CsNi3CdS2 in R-3m by the learned potential PET-OMATPES, at its own relaxed structure and not DFT's -> MLIP-relaxed volume 23.86 Å^3/atom, formation energy from a machine learning potential at its own optimized geometries -0.549 eV per atom, machine-learned force field energy above the hull of competing phases at MLFF-optimised geometries 96 meV/atom
Au2Th2ON in P-4m2 by the learned potential PET-MAD, at its own relaxed structure and not DFT's -> MLIP-relaxed volume 20.45 Å^3/atom, formation energy from a machine learning potential at its own optimized geometries -1.882 eV per atom, machine-learned force field energy above the hull of competing phases at MLFF-optimised geometries 86 meV/atom
lithium iron(III) oxide in P3m1 by the learned potential PET-OMATPES, at its own relaxed structure and not DFT's -> MLIP-relaxed volume 9.81 Å^3/atom, formation energy from a machine learning potential at its own optimized geometries -1.828 eV per atom, machine-learned force field energy above the hull of competing phases at MLFF-optimised geometries 34 meV/atom; vs observed: LiFeO2 (alloy, Fm-3m): formation enthalpy -750.7 kJ/mol (solution calorimetry)
TlTh2O2 in I4/mmm by the learned potential PET-MAD, at its own relaxed structure and not DFT's -> MLIP-relaxed volume 21.28 Å^3/atom, formation energy from a machine learning potential at its own optimized geometries -2.566 eV per atom, machine-learned force field energy above the hull of competing phases at MLFF-optimised geometries 53 meV/atom
ZnAuTaTe4 in I222 by the learned potential PET-MAD, at its own relaxed structure and not DFT's -> MLIP-relaxed volume 32.67 Å^3/atom, formation energy from a machine learning potential at its own optimized geometries -0.342 eV per atom, machine-learned force field energy above the hull of competing phases at MLFF-optimised geometries 55 meV/atom
Ti3B4C in R-3m by the learned potential PET-MAD, at its own relaxed structure and not DFT's -> MLIP-relaxed volume 8.98 Å^3/atom, formation energy from a machine learning potential at its own optimized geometries -1.097 eV per atom, machine-learned force field energy above the hull of competing phases at MLFF-optimised geometries -9 meV/atom